FrLuPo2 [R-3m] was studied in r²SCAN+rVV10, where its electron density-of-states effective mass equals 0.86 m_e, its effective density of states at the conduction band edge at 300 K equals 2e+19 per cm³, its energy offset of the second conduction band from the first equals 0.82 eV, its valence-band hole effective mass equals 0.45 m_e, its hole DOS effective mass equals 0.98 m_e and its valence band effective density of states Nv at 300 K equals 2.4e+19 per cm³. A phosphorus vacancy in MgSiAsP [I2₁2₁2₁] (growth conditions giving the lowest defect formation energy) was studied in r²SCAN with HSE06 band edges (remark: further charges may be stable), where its E_form (EF at midgap) equals 2.77 eV. Within PET-OMat-S (machine-learned potential), YZrTi₂P₂ [I4mm] is found to have a lowest zone-center optical phonon frequency (negative if imaginary) of 140.9 cm^-1. Measurements on unstrained Al2Si4O11 (P-1) find a volume of 13.06 Å³/atom (diffraction). dehydroxylated pyrophyllite (Al2Si4O11) [P-1] (+0.75% biaxial strain in the (001) plane) was studied in rVV10, where its volume equals 13.4 Å³ per atom. Within r²SCAN+rVV10, Ba₃MgGa [Cmcm] is found to have a free-carrier plasma frequency of 2.55 eV, an rms Fermi velocity ⟨v_F²⟩^(1/2) of 4.18 ×10⁵ m/s, an interconnect figure of merit ρλ of 33.2 ×10⁻¹⁶ Ω m², a plasma frequency along the direction where it is lowest of 1.19 eV, a largest principal plasma frequency of 3.07 eV and a ρλ product along the best axis of 22.6 ×10⁻¹⁶ Ω m². Bi4Te5S [Cm] was studied in r²SCAN+rVV10 and r²SCAN, where its mean ε∞ equals 22.24. Li₃Rh₂Ge [P3̄m1] (spin-orbit: if heavy) was studied in phonons alone in r²SCAN, at 300 K, where its r2SCAN electron-phonon resistivity at 300 K, SOC-corrected where applicable equals 22.88 μΩ cm and its conduction-electron mean free path at 300 K calculated with r2SCAN plus any correction for spin-orbit interaction equals 9.3 nm. Within r²SCAN+U+rVV10, the (401) surface of FeNF2 [C2/m] (ending in F over Fe) is found to have a displacement of surface fluorine atoms away from the middle of the slab of -0.50 Å. Within r²SCAN+U, NiGe(BO₃)₂ [R3̄] is found to have a density ρ of 4.82 g/cm³ and an energy relative to competing phases of -12 meV per atom. Within DFT-r2SCAN, Al₂Si₂O₇ [C2/c] is found to have a specific heat cv at 298 K of 0.745 kJ/(kg K). BeCd4S2Se3 [R3m] was studied in DFT-r2SCAN (remark: without LO-TO splitting), where its highest optical phonon frequency at Γ equals 551 cm^-1. HfSi on Si(110), with segregated B was studied in r²SCAN with HSE06 band edges (remark: this method failed its lab check), where its electron injection barrier equals 0.36 eV and its hole injection barrier equals 0.75 eV. Within r²SCAN, from the optical spectrum, SrAg₆Al₄Ge₂O₁₂ [Cm] is found to have a Drude plasma energy ħω_p of 3.63 eV. Within DFT-r2SCAN, LiNd₂HO₃ [Immm] (temperature: 300 K) is found to have a single-grain lattice thermal conductivity κl (a axis, 100 nm grain) of 3.9 W/(m K), a lattice thermal conductivity κL of an individual 100 nm crystallite along the b axis of 3.8 W/(m K) and a phonon thermal conductivity in the c direction inside one 100 nm grain of 3.5 W/(m K). ordered ZnSe₀.₈S₀.₂ [R3m] was studied in DFT-r2SCAN, where its stiffness coefficient c11 equals 117 GPa, its stiffness coefficient c12 equals 46.7 GPa, its stiffness coefficient c13 equals 39.2 GPa, its stiffness coefficient c33 equals 126 GPa, its stiffness coefficient c44 equals 26.9 GPa and its stiffness coefficient c14 equals -11.1 GPa. Mg₆Hf₂ZrIn₃ [C2/m] (P = 6 GPa) was studied in SCAN+rVV10, where its N(E) within ~0.4 eV of EF equals 0.407 states/eV per atom.